{"compound": "bunsenite (NiO)", "method": "DFT-LDA", "spin moment at the Ni site [μ_B]": 1.14, "measured": "ordered moment = 1.81 μB (single crystal, for Ni, spin moment gS, neutron diffraction)"}
{"compound": "Cr2NiO4", "space_group": "#227", "method": "GGA-PBEsol", "spin moment at the Ni site [μ_B]": 1.21, "spin moment at the Cr site [μ_B]": 2.16, "measured": "Cr2NiO4 (Fddd): ordered moment = 1.83 μB (for Ni, 2 K, neutron powder diffraction), ordered moment = 1.49 μB (for Cr, 2 K, neutron powder diffraction)"}
{"compound": "Nd3Ni13B2", "space_group": "P6/mmm", "method": "r²SCAN", "remark": "4f moments left out", "spin moment at the Ni site [μ_B]": 0.49}